DFT results

SnSe (P4/nmm) was studied in HSE06, where its calculated band gap equals 0.13 eV. When SnSe (orthorhombic layered (GeS type), Pnma) is measured, the band gap is 0.8 eV (single crystal, 300 K, optical reflectance).

Within r²SCAN, AlF6LiTl (P-31c, no. 163) is found to have a volume of 12.5 Å³/atom.

As3Ga4InSb2 (Cm, no. 8) was studied in SevenNet-0 (machine-learned potential), where its formation energy equals -0.23 eV/atom.

GdNiPb (P-62m) was studied in r²SCAN, where its density equals 11.07 g/cm³, its energy above competing phases equals 13 meV/atom, its cohesive energy equals 4.28 eV/atom and its states at Fermi level equals 0.39 per eV per atom.

GaSe3S3Cl3 (P-1) was studied in r2SCAN+D4, where its density equals 2.87 g/cm³.

AsFO4Te (P4/n, no. 85) was studied in HSE06, where its calculated least direct gap equals 5.06 eV.

Within r²SCAN, AgPt (P4/mmm, no. 123) is found to have a resistivity times mean free path, ρλ (mean over directions) of 8.799 10⁻¹⁶ Ω m², a resistivity times mean free path, ρλ (in the basal plane) of 7.026 10⁻¹⁶ Ω m², a resistivity times mean free path, ρλ (along c) of 17.77 10⁻¹⁶ Ω m², a Poisson's ratio (Hill average) of 0.381, a longitudinal speed of sound in a polycrystal of 3.861 km/s and a transverse speed of sound in a polycrystal of 1.692 km/s.

Ti2CrC2N (P-3m1) was studied in r²SCAN, where its density equals 5.41 g/cm³, its energy above competing phases equals 20 meV/atom and its cohesive energy equals 6.46 eV/atom.

S2SeY2 (Immm, no. 71) was studied in r²SCAN, where its density equals 3.85 g/cm³, its energy above competing phases equals -1 meV/atom and its cohesive energy equals 5.67 eV/atom.

Within PBEsol, Li8Sb3 (Immm, no. 71) is found to have a logarithmic mean energy of the phonons that couple of 18.4 meV and a product of λ and the phonons' mean square energy of 262 meV².

Within rev-vdW-DF2, BN (F-43m, no. 216) is found to have a lattice constant a of 3.620 Å, a density of 3.474 g/cm³, a mean distance to the nearest neighbour of 1.568 Å and a shortest distance from B to another atom of 1.568 Å. As measured, BN (F-43m) has a = 3.616 Å (cubic, 300 K) and a density of 3.49 g/cm³ (cubic (c-BN)).

Within a fit to the RPA's screening (on r2SCAN's bands), β-GaHO2 is found to have an inverse range of the screening of 1.50 Å⁻¹.

Cl4K2Pd (P4/mmm, no. 123) was studied in PBEsol, where its volume equals 28.6 Å³/atom. Experimentally, Cl4K2Pd (P4/mmm) has a volume of 28.77 Å³/atom (diffraction).

Within r2SCAN+rVV10, triclinic IrTe2 is found to have a net magnetic moment of 0.00 μB/atom.

HRh9 (I4/mmm, no. 139) was studied in r²SCAN, where its net magnetic moment equals 0.00 μB/atom.

Within r2SCANh, BaPbSe2 (R-3m) is found to have a calculated band gap of 2.43 eV.

MoSi6W2 (C222, no. 21) ((001) biaxial strain, ε = -1%) was studied in PBEsol, where its lowest optical phonon at the zone centre (negative if imaginary) equals 156.2 cm⁻¹.

Within r2SCAN+rVV10, BrSe2TlW (Pca21, no. 29) is found to have a formation energy of -0.71 eV/atom.

Within r2SCAN+rVV10, CSb2Ti2 (R-3m, no. 166) is found to have a formation energy of -0.63 eV/atom.

cristobalite-type AsBO4 (I-4, no. 82) (at p = 5 GPa) was studied in PBEsol, where its volume equals 10.6 Å³/atom. Measurements on AsBO4 (I-4) at ambient pressure find a volume of 11.26 Å³/atom (diffraction).

Within the learned potential PET-MAD, at its own relaxed structure and not DFT's, LaCu2Cd (R-3m) is found to have a volume in a learned potential, at its own relaxed structure of 20.60 Å³ per atom, a formation energy in a learned potential, at its own relaxed structures of -0.186 eV per atom and an energy above rivals in a learned potential, at its own relaxed structures of 70 meV per atom.

Within r2SCAN+rVV10, HI (P42/n) is found to have a field gradient Vzz at I of 90.53 10²¹ V/m², an asymmetry η of the gradient at I of 0.12 and a frequency of ¹²⁷I's highest NQR line of 450.5 MHz.

CuAlO2, doped with 10^17.5 cm⁻³ Mg, grown at 1100 °C with anion share 1 and copper share 1 was studied in VASP (PBEsol with hybrid band edges), where its supersaturation equals -0.874 eV.

Pt was studied in SCAN, where its density of states within about 0.2 eV of the Fermi level equals 1.611 states/eV per atom and its mean Fermi velocity equals 4.693 10⁵ m/s.